Computed values

We ran DFT (LDA) on Si4Ge3C [P-43m] (remark: doubtful: it includes the strain energy of another functional's geometry) and found that its ΔE_mix vs. F-43m SiC and F-43m SiGe is 266.0 meV/atom.
We ran DFT-r2SCAN on CaO4 [No. 5] and found that its largest local moment is 0.31 μB, its magnetization is 0.00 T and its min(E_non-FM) − EFM is -1 meV per magnetic atom.
When AuInLi2 [No. 216] is calculated with DFT-PBEsol, the cell volume per atom is 16.6 Å^3/atom. As measured, AuInLi2 (F-43m) has a volume of 16.90 Å³/atom (diffraction).
We ran DFT-r2SCAN on K3O12U4 [No. 99] and found that its density ρ is 6.73 g/cm3, its formation energy ΔEcp relative to the most competing phases is 19 meV/atom and its atomization energy per atom is 6.28 eV/atom.
When Mg4PbGe [P4/mmm] is calculated with DFT-PBEsol, the bulk elastic modulus is 46 GPa.
We ran PBE+D3(BJ) on FLi [No. 225] and found that its cell volume per atom is 8.2 Å^3/atom. Experiment gives it a volume of 8.17 Å³/atom (diffraction).
When Cl7Ga3H6N2 [No. 1] is calculated with r2SCAN+D4, the density ρ is 2.40 g/cm3.
We ran EAM (force field) on Ti3MoAl8 [Amm2] and found that its cell volume per atom is 17.1 Å^3/atom.
When Hf6NZr2 [No. 164] is calculated with DFT-r2SCAN, the enthalpy of formation is -0.48 eV/atom.
When Pb2SbTe [No. 129] is calculated with r2SCAN, from the optical spectrum, the ħω_p (Drude) is 4.49 eV.
We ran r2SCAN+rVV10 on AuCl6Cs2Ga [No. 139] (non-spin-polarized) and found that its calculated minimum vertical gap between the valence and conduction bands is 2.15 eV.
When CHAsO [No. 31] is calculated with DFT-r2SCAN, the enthalpy of formation is -0.09 eV/atom.
We ran DFT-HSE06 on CLi2N2 [No. 139] (under biaxial strain of -3% in the (001) plane) and found that its calculated VBM–CBM gap is 5.04 eV.
When ClCrO [No. 59] is calculated with r2SCAN+rVV10, the exfoliation energy normalised by in-plane area is 15.1 meV/Å² and the exfoliation energy without dispersion correction is 2.3 meV/Å².
We ran DFT-r2SCAN on a (01-11)-oriented As2CuLaZn surface [No. 156] and found that its surface energy σ is 0.51 J/m².
When CsPbSb [No. 44] is calculated with r2SCAN+rVV10, the enthalpy of formation is -0.45 eV/atom.
When ordered Ba1.5Sr0.5NBr [No. 6] is calculated with DFT-PBEsol, the S-wave velocity of the polycrystalline material is 1.986 km s⁻¹ and the θD^el is 219.8 K.
We ran r2SCAN+rVV10 on IrTe4Th5 [No. 12] and found that its net spin moment is 0.00 μB/atom.
We ran PET-MAD-S 1.6+D3(BJ) (machine-learned potential) on a sheet of ordered W0.5Mo0.5Se2 [No. 51] (layer count 2) and found that its energy of cleavage is 0.46 J/m².
When B1 NZr (under biaxial strain of +1.5% in the (001) plane) is calculated with RPBE, the calculated VBM–CBM gap is 0.00 eV. Measurements on unstrained NZr (NaCl type, Fm-3m) find a band gap of 0 eV (a metal, no gap).
We ran r2SCAN+U on LiFeSnO4 [Cmc21] and found that its largest local moment is 3.99 μB, its magnetization is 0.00 T and its min(E_non-FM) − EFM is -7 meV per magnetic atom.
We ran DFT-HSE06 on P2S [No. 44] and found that its calculated minimum vertical gap between the valence and conduction bands is 2.19 eV.
When antiperovskite InLa3N [No. 221] is calculated with CHGNet 0.3.0 (machine-learned potential), the cell volume per atom is 27.4 Å^3/atom. In the lab, it shows a volume of 26.96 Å³/atom (diffraction).
When ordered NiHfSe0.5S1.5 [No. 156] (temperature: 600, doping: 21) is calculated with scattering in proportion to the density of states in r2SCAN with spin-orbit coupling, the thermoelectric power for 10²¹ electrons/cm³ at 600 K assuming a relaxation time inversely proportional to the density of states is -102 μV K⁻¹ and the Seebeck coefficient at 600 K and a hole concentration of 10²¹ cm⁻³ with a scattering rate proportional to the density of states is -21 μV K⁻¹.
We ran DFT (LDA) on rock-salt CsF [Fm-3m] (-3% biaxial strain in the (001) plane) and found that its average electron effective mass is 0.56 mₑ.
We ran DFT-PBE on AlIn2LiS5 [No. 4] and found that its cell volume per atom is 24.4 Å^3/atom.
When rock-salt SSr (P = 6 GPa) is calculated with DFT-PBE, the calculated lowest direct band-gap energy E_dir is 2.807 eV. In experiments on SSr (NaCl structure, Fm-3m) at ambient pressure, the smallest direct gap is 4.83 eV (2 K, at X).
We ran r2SCAN+rVV10 on MgC2O4Cl2 [C2] and found that its net spin moment is 0.00 μB/atom.
We ran DFT-PBEsol on Ba2Pt4SSb2 [No. 164] and found that its net spin moment is 0.00 μB/atom.
We ran DFT-r2SCAN on Li3TaS4 [I-42m] and found that its shear modulus of elasticity is 13.2 GPa and its modulus of elasticity is 34.7 GPa.
When Cl6LaLu [No. 149] is calculated with r2SCAN0, the calculated minimum vertical gap between the valence and conduction bands is 7.53 eV, the density ρ is 3.12 g/cm3 and the formation energy ΔEcp relative to the most competing phases is 71 meV/atom.
When CNTaV [No. 156] (lattice fixed to that of TaNbCN) is calculated with DFT (LDA), the density of electronic states g(E) within roughly 0.2 eV on either side of the Fermi level is 0.942 states/eV per atom, the average Fermi velocity is 2.250 10⁵ m/s and the maximum spin magnetic moment on a single atom is 0.001 μB.